Computed values

According to r²SCAN, Co2Zn2B (P4/mbm) has a formation energy of -0.1 eV per atom. According to r²SCAN, tetragonal Ca2GaSn4 (I4/mmm) has an electrons per atom (filled shells, Ga 4s) of 1.6, a band centre from the Fermi level (filled shells, Ga 4s) of -5.22 eV, an electrons per atom (filled shells, Ga 4p) of 2.1, a band centre from the Fermi level (filled shells, Ga 4p) of -2.76 eV, an electrons per atom (filled shells, Sn 5s) of 1.6 and a band centre from the Fermi level (filled shells, Sn 5s) of -6.97 eV. At the r²SCAN level, tetragonal HfPt6Sb (P4/mmm) shows an interband ε2 (3 eV) of 22 and an interband ε2 (5 eV) of 11. At the r²SCAN level, α-niobium dioxide (remark: without LO-TO splitting) shows a highest zone-center phonon of 777 cm⁻¹. At the GGA-PBEsol level, 2H-indium(III) arsenide (+3% uniaxial strain along [0001]) shows an energy relative to the unstrained cell of 7.029 meV/atom and a uniaxial stress, positive in tension of 2.832 GPa. At the r²SCAN level, tetragonal Eu3Ag2 (P4/mbm) shows a density of 7.26 g/cm³. According to r2SCAN0, Na2Ta4O11 (R-3c) has a calculated least direct gap of 6.34 eV. When it is measured, the smallest direct gap is 4.5 eV (powder, UV-vis diffuse reflectance). At the r2SCAN+rVV10 level, K3Sc3ZrTe8 (R-3m) shows an electrons per atom (filled shells, Te 5p) of 4.8 and a band centre from the valence band top (filled shells, Te 5p) of -2.28 eV. At the an optimally tuned hybrid level, MgAl2O4 spinel (Fd-3m) (on the r2SCAN structure) shows a calculated band gap of 9.0 eV. According to r²SCAN, SrMgInAl2 (Imm2) has a colour CIELAB (L*) of 81, a colour CIELAB (a*) of 4, a colour CIELAB (b*) of -1 and a colour CIELAB (C*) of 4. According to r²SCAN, hexagonal CaPdCu4 (P-6m2) has a states at the Fermi level per eV per atom of its element (Ca 3d) of 0.18, a states at the Fermi level per eV per atom of its element (Pd 4d) of 0.14 and a states at the Fermi level per eV per atom of its element (Cu 3d) of 0.093. According to HSE06, on the structure from r2SCAN, GdB3O6 (C2/c) has an electronic permittivity of 3.08. According to r²SCAN, orthorhombic Hf3SiN (Cmcm) has an elongation of the equilibrium shape of 1.18, a flatness of the equilibrium shape of 1.03, a share of the equilibrium shape on its main form of face of 52 %, a mean surface energy of the equilibrium shape of 2.055 J/m², a formation energy of a 5 nm particle of -0.978 eV per atom and a sphericity of the equilibrium shape of 0.91. According to r²SCAN, Hf5ZrZn4 (P4/mmm) has a states at Fermi level with spin-orbit coupling of 0.49 per eV per atom and a cohesive energy with spin-orbit coupling of 4.34 eV/atom. At the r²SCAN level, monoclinic Ag2Mo3O9(SeO3) (P21/c) shows an electron density of states mass of 6.6 m_e, an effective density of conduction states at 300 K of 4.2e+20 per cm³, a distance to the next conduction band of 0.00 eV, a hole mass of 3.4 m_e, a hole density of states mass of 6.5 m_e and an effective density of valence states at 300 K of 4.2e+20 per cm³. According to DD-RSH-CAM, a Rh atom occupying a Zr lattice site in t-zirconium oxide (remark: further charges may be stable) has a transition level above valence band (-1/-3) of 4.19 eV and a transition level below conduction band (-1/-3) of 2.47 eV. According to r²SCAN, orthorhombic AlCm3S6 (Cmc21) has an electron density of states mass of 3.4 m_e, an effective density of conduction states at 300 K of 1.6e+20 per cm³, a distance to the next conduction band of its spin of 0.00 eV, a hole mass of 1.7 m_e, a hole density of states mass of 2.6 m_e and an effective density of valence states at 300 K of 1.1e+20 per cm³. According to r²SCAN, Pd5AuZn4 (P4/mmm) has a shear modulus of 53.0 GPa, a Young's modulus of 143 GPa, a Poisson ratio of 0.35, a density of 11.5 g/cm³, a hydrostatic bulk modulus of 162 GPa and a universal anisotropy index of 1.6. According to r²SCAN, interstitial H in orthorhombic Y2Pt (Pnma) has a binding energy of one added H atom of 0.57 eV, a volume that one added H atom takes up of 1.0 Å³ and a change of the cell's net moment with one H atom added of 0.00 μB. At the r²SCAN level, monoclinic TlVO2(SO4)·3H2O (P21) shows an electron Frohlich coupling of 12.6, a hole Frohlich coupling of 12.9 and a mean longitudinal polar phonon of 41 meV. At the r²SCAN level, NiAs-type BeTe (P63/mmc) shows a wavelength (dip in reflectance) of 420 nm and a reflectance (dip in reflectance) of 41 %. At the r2SCAN with spin–orbit coupling level, electron carriers in monoclinic Sr2CaSnSe4 (P2/m) shows a Seebeck coefficient at 300 K (doping 1e+18 per cm³) of -496 μV/K, a Seebeck coefficient at 300 K (doping 1e+19 per cm³) of -305 μV/K, a Seebeck coefficient at 300 K (doping 1e+20 per cm³) of -149 μV/K and a Seebeck coefficient at 300 K (doping 1e+21 per cm³) of -41 μV/K. According to r2SCAN+U+rVV10, triclinic MoF4 (molybdenum tetrafluoride) (P1) has a highest phonon frequency of 719 cm-1, a highest longitudinal phonon frequency at gamma of 715 cm-1, a mean phonon frequency of 325 cm-1, a Debye temperature of the mean phonon frequency of 623 K, a widest phonon gap of 45 cm-1 and a zero point energy of 60.4 meV/atom. At the r2SCAN+rVV10 and HSE06 level, orthorhombic CuNi(CN)4 (copper tetracyanonickelate) (Cmcm) shows an electronic permittivity of 3.07, an ionic permittivity of 1.14, a refractive index of 1.75, a birefringence of 0.322, a reflectance below the gap of 0.075 and an electronic polarisability of 14.1 Å³ per formula unit. At the LDA+SOC level, WC-type ZrSe (P-6m2) shows a density of states within about 0.2 eV of the Fermi level of 0.122 states/eV per atom. At the r²SCAN level, orthorhombic YSc2Au4Si4 (Immm) shows a mean Bader basin volume (Y) of 15.9 Å³, a mean Bader basin volume (Sc) of 11.1 Å³, a mean Bader basin volume (Au) of 22.4 Å³ and a mean Bader basin volume (Si) of 17.1 Å³. According to HSEsol, monoclinic MnFe2SiGe (Pm) has a density of states within about 0.4 eV of the Fermi level of 0.355 states/eV per atom, a spin polarisation near the Fermi level of -28.12 % and a largest spin moment on one atom of 3.900 μB. At the r2SCANh level, beta-alumina (NaAl11O17) shows a formation energy of -3.3 eV per atom. According to r²SCAN, tetragonal Ho3Co2Al5(2 1 0) (P4/mbm) has a surface energy of 1.5 J/m². According to r2SCAN+rVV10, hexagonal TbYH2I4 (P-6m2) (remark: 4f levels left out) has an energy above hull of 0.0 meV/atom, a density of 5.92 g/cm³ and a formation energy with spin-orbit coupling of -1.388 eV/atom. At the r²SCAN level, Li2Pb9(P4O13)2(P2O7)2 (P-1) shows a formation energy of -2.2 eV per atom. At the r2SCAN+rVV10 level, orthorhombic C2H8NO3P (P212121) shows a gap slope with pressure of 148 meV/GPa, a calculated gap slope with log volume of -3.09 eV, a calculated least direct gap slope with log volume of -3.43 eV and a hydrostatic bulk modulus of 20.9 GPa.